Formula  Symmetry  System  Functional  Computed minimum direct band gap [eV]  measured
CuBiSCl2  Cmcm  +2% uniaxial strain along [100], other dimensions held  PBE+D3(BJ)  0.558  unstrained CuBiSCl2 (orthorhombic Cmcm): band gap 1.25 eV (powder, UV-vis-NIR diffuse reflectance)
zinc-blende CdTe  F-43m  +0.5% equibiaxial strain in (001)  mBJ  1.763  unstrained CdTe (sphalerite, F-43m): band gap 1.5 eV (at Γ)
t-ZrO2  -  +2% uniaxial strain parallel to [110]  GW (G0W0@LDA)  5.684  ZrO2 (tetragonal, P42/nmc): smallest direct gap 5.87 eV (film, nanostructure, 5 nm layers in Al2O3 nanolaminate, Al2O3 absorption subtracted, optical transmission and reflection)
Ga3Al2Sb5  R3m  -  r²SCAN  0.436  Al0.4Ga0.6Sb (alloy, F-43m): band gap 1.16 eV (300 K, cast ingot, p-type 8.6e17 to 2.8e18 cm-3, optical)